V2Mn4GeSi (space group P4/mmm), P4/mmm-ordered, unlike-pair fraction 67% by r2SCAN+rVV10 (remark: doubtful: it includes the strain energy of another functional's geometry) => energy relative to the P4/mmm ordering with 100% unlike pairs 72.78 meV atom⁻¹
BaSe2S (space group P-42_1m) by r2SCAN + SOC (remark: The undoped crystal's own electrons and holes change the coefficient by 10 μV/K or more up to 10¹⁸ per cm³ at 900 K, and the second set's often at heavier doping and lower temperature too. Those values hang on the gap, and on giving electrons and holes the same relaxation time. r2SCAN usually makes a gap too narrow. HSE06 gives these bands a gap of 1.86 eV) => intrinsic carrier density at 600 K 6.6e+14 per cm³, intrinsic carrier density at 900 K 9e+16 per cm³
RbK3H4 (space group Pm-3m) by DFT (r2SCAN) => E_f -0.3 eV per atom
Fe4Al3 (space group I4/mmm) by DFT (r2SCAN) => elongation of the Wulff shape 1, degree of flatness of the equilibrium particle shape 1.29, proportion of the equilibrium particle surface occupied by the dominant facet type 42 %, weighted surface energy of the Wulff shape 1.701 J m-2, E_form (5 nm NP) -0.013 eV per atom
NbV6Mo2, (001)-cut slab, thickness: approx. 9 Å, indexing: ordered cell by vdW-DF-cx => D(E) averaged from about 0.2 eV below to about 0.2 eV above E_F 1.372 states/eV per atom
La3Te2S (space group P-3m1), at a pressure of 4 GPa by DFT (PBEsol) => ρ(300 K) 29 μΩ-cm
Ti4Cd3 (space group I4/mmm) by DFT (PBEsol) => E_f 0.0 eV per atom
MnP-type RhAs by DFT (r2SCAN) => rhodium phonon band centre 140 1/cm, arsenic phonon band centre 183 1/cm
Ba4Nb2O9 (space group P6_3/m) by DFT (r2SCAN) (remark: without LO-TO splitting) => maximum zone-center phonon frequency (no LO-TO splitting) 793 1/cm
HfZrO4 (space group Pc), Mg on Hf's site next to Si on Hf's site, an ordered alloy by hybrid DFT (HSE06) (remark: some electrons of Mg_Hf–Si_Hf(-4) may be the host's own; Mg_Hf–Si_Hf(-4) may not be converged) => metastable charge-state transition level (3-/4-) referenced to the VBM 5.19 eV, metastable charge-state transition level (3-/4-) under the CBM 0.39 eV
Ag2PtF6 (space group R-3) by r2SCAN+rVV10 => cell volume per atom 14 Å³/atom
ScRhO3 (space group P21/c) by DFT (r2SCAN) => cell volume per atom 10 Å³/atom
Sr2Pd6Sb3 (space group P-62m) by DFT (r2SCAN) => product of resistivity and electron mean free path along the least favourable axis 44.2 ×10⁻¹⁶ Ω m²
HfSb (space group Fm-3m) by PET-OMat-S (machine-learned potential) => E_f -0.3 eV per atom
Fe3Al (space group Fm-3m) by vdW-DF3-opt2 => bulk modulus B 187 GPa [experimental value: bulk modulus = 147 GPa (sound velocities)]
Na4BaAs2 (space group R-3m) by HLE16 => calculated lowest direct band-gap energy E_dir 1.385 eV